Computed values

Compound, Symmetry, Case, Functional, Remark, Result, observed
Ca2AuBi, Fm-3m, -1.5% biaxial strain in the (001) plane, HSE06 hybrid DFT, -, min. optical phonon freq. at Γ (imag. as negative) 37.70 cm⁻¹, -
PbAs2O6, P-31m, -, r2SCAN meta-GGA, -, "∂Eg/∂p 1.7 meV/GPa; calculated dE_g/d ln V -0.20 eV; calculated direct band gap deformation potential ∂Eg,dir/∂ln V -0.17 eV; B 122 GPa", -
Au3Zn2In2, C2/m, -, r2SCAN meta-GGA, -, electronic DOS at the Fermi energy 0.29 per eV per atom, -
NaCrF6, R-3, -, r2SCAN+U, the magnetic order is undecided, net magnetic moment μ 0.12 Bohr magnetons per atom, -
MgBeO2, Pmn2_1, -, r2SCAN meta-GGA, -, cell volume per atom 8.3 Å3/atom, -
stannite-type Cu2CdSiTe4, -, "vacancy-mediated copper self-diffusion, ion charge: 1, path: the easiest", r2SCAN+rVV10 on a learned potential's paths, -, E_mig 0.82 eV, -
CrPt3, P63/mmc, spins up-up-down-down, r2SCAN meta-GGA, -, max. atomic spin moment ms 3.269 μ_B, "CrPt3 (Pm-3m): ordered moment = 2.88 μB (for Cr, polarized neutron diffraction)"
Sr6ScAl(BO3)6, R-3, Vac_B, r2SCAN with HSE06 band edges, -, zero-phonon transition energy for electron capture by the q = -2 defect 3.61 eV; Franck–Condon shift for electron capture at charge -2 1.39 eV; mean phonon energy of the q → q − 1 electron-capture transition with q = -2 53 meV; lower bound on the Huang–Rhys factor S for electron capture in charge state -2 26.1; classical barrier for nonradiative electron capture in the -2 charge state 0.88 eV; peak emission energy Eem for electron capture at charge -2 (if radiative) 2.21 eV, -
Sr2TlSi2, Cmmm, -, r2SCAN meta-GGA, -, width of the energy range where the principal components of Re ε differ in sign 0.17 eV; absorptive part ε2 of the interband dielectric function averaged from 800 to 2500 nm 12, -
neptunium trihydride, P-3m1, "+3.6% biaxial strain in the (0001) plane, other dimensions held", GAM, -, net magnetic moment μ 0.00 Bohr magnetons per atom, -
CsSrVF6, Imma, -, r2SCAN+U, -, largest sphere-integrated spin magnetic moment 1.52 μ_B; mean spin splitting ⟨ΔEs⟩ of the filled bands (topmost 1 eV) 0.014 eV; mean spin splitting ⟨ΔEs⟩ of the empty bands (lowest 1 eV) 0.007 eV; energy of the most stable non-altermagnetic spin configuration with respect to the most stable altermagnetic one 0.0 meV per magnetic atom, -
Ta2V3B2, C2/m, -, r2SCAN meta-GGA, -, real part of the dielectric constant at a wavelength of 633 nm 4.9; ε″(633 nm) 23, -
Ba3O2, I4_1md, -, r2SCAN+rVV10, -, quadrupole asymmetry parameter for oxygen 0.25, -
ZrCuSiP, P4/nmm, -, r2SCAN meta-GGA, -, Bader volume averaged over Zr sites 13.3 Å3; Bader volume averaged over Cu sites 11.2 Å3; Bader volume averaged over Si sites 17.8 Å3; Bader volume averaged over P sites 18.5 Å3, -
CeVI6, P-31m, -, r2SCAN+U+rVV10, -, VB effective density of states at 300 K 2.4e+20 cm^-3; energy separation to the next valence band of the same spin 0.01 eV; absolute energy difference between the majority- and minority-spin VBMs 0.18 eV, -
RaPdTeO6, P312, -, r2SCAN meta-GGA, -, energy separation between the two highest valence bands 0.24 eV, -
Fe2Se3O12, P2_1/c, -, GGA-PBEsol, not the ground state, max. atomic spin moment ms 3.885 μ_B, -
Ti2VO4, Fdd2, -, r2SCAN+U, -, ρ 4.71 g/cm3; decomposition energy (negative if stable) 49 meV/atom, -
Sc4Pt2Ga5, P2/m, -, r2SCAN meta-GGA, -, "ε″ (interband, 0.5 eV) 94; ε″ (interband, 0.75 eV) 57; ε″ (interband, 1 eV) 42; ε″ (interband, 1.25 eV) 36; ε″ (interband, 1.5 eV) 26; ε″ (interband, 2 eV) 16", -
Al4PAsSb2, Amm2, -, HSE03, -, calculated VBM–CBM gap 1.14 eV, -
P21/m NbSe3(001) on Cmcm Al2TiO5(010), -, -, r2SCAN+rVV10, this method failed a lab check: work of separation, ideal work of separation 0.597 J/m^2, -
RhPdSi, F-43m, -, r2SCAN meta-GGA, -, E_form -0.76 eV atom⁻¹, -
YCo5P3, Cmcm, -, r2SCAN meta-GGA, -, ρλ figure of merit along the worst transport axis 36.5 ×10⁻¹⁶ Ω m²; degree of spin polarization of the current 69 %, -
Mn3Pt, P-4m2, -, r2SCAN meta-GGA, -, αV/3 at 300 K 12.8 ×10⁻⁶ K⁻¹; average linear thermal expansion coefficient between 300 and 1000 K 13.3 ×10⁻⁶ K⁻¹; coefficient of thermal expansion at 300 K in the full quasiharmonic approximation 13.7 ×10⁻⁶ K⁻¹; electronic thermal expansion coefficient αel -0.1 ×10⁻⁶ K⁻¹; average Gruneisen parameter at 300 K 1.71; (∂P/∂T)_V at 300 K 4.6 MPa/K, -
K2FeGe3Se8, P2_1, -, PBE0, -, cell volume per atom 30.9 Å3/atom, "volume = 28.22 Å³/atom (153 K, diffraction)"
BiInS2, R3m, -, r2SCAN shifted to the HSE06 gap+SOC, -, "calculated excess of the optical onset over the energy gap 0.01 eV; E_onset (direct absorption, α = 10/μm) 1.33 eV; direct optical absorption coefficient α at λ = 589 nm 46 per μm; maximum theoretical PV efficiency for a 0.5-micrometer-thick absorber (direct absorption only) 6.1 %", -
SrCoAl4, Pmma, -, r2SCAN meta-GGA, -, mean atoms-in-molecules (AIM) charge on Sr 1.28 e; mean atoms-in-molecules (AIM) charge on Co -4.33 e; mean atoms-in-molecules (AIM) charge on Al 0.76 e, -
Ba2SiSe2S2, P2_1/m, -, r2SCAN and r2SCAN+rVV10, -, high-frequency dielectric constant 4.81; ionic contribution to the dielectric constant 5.72; refractive index 2.19; double refraction 0.050; normal-incidence reflectance below the band gap 0.140; optical polarizability 26.5 Å³ per formula unit, -
Sc5Co4Ru, P4/mmm, -, r2SCAN meta-GGA, -, log-log slope of magnetic moment versus volume 1.97; B 106 GPa, -
CaAu2SnS4, I222, -, r2SCAN+rVV10, -, main component Vzz of the EFG tensor at Ca -2.96 ×10²¹ V/m²; quadrupole asymmetry parameter for calcium 0.10; Ca NQCC (absolute value) 2.92 MHz; highest ν_NQR(Ca) 0.624 MHz; main component Vzz of the EFG tensor at Sn -4.51 ×10²¹ V/m²; quadrupole asymmetry parameter for tin 0.57, -
MgCdZn2Se2S2, C2, -0.75% biaxial strain in the (001) plane, r2SCAN meta-GGA, -, min. optical phonon freq. at Γ (imag. as negative) 66.48 cm⁻¹, -
Ba5Nb2O9(O2), C2/c, "(110) facet, top layer half a layer of Ba4O2, then O", r2SCAN meta-GGA, -, workfunction 4.32 eV, -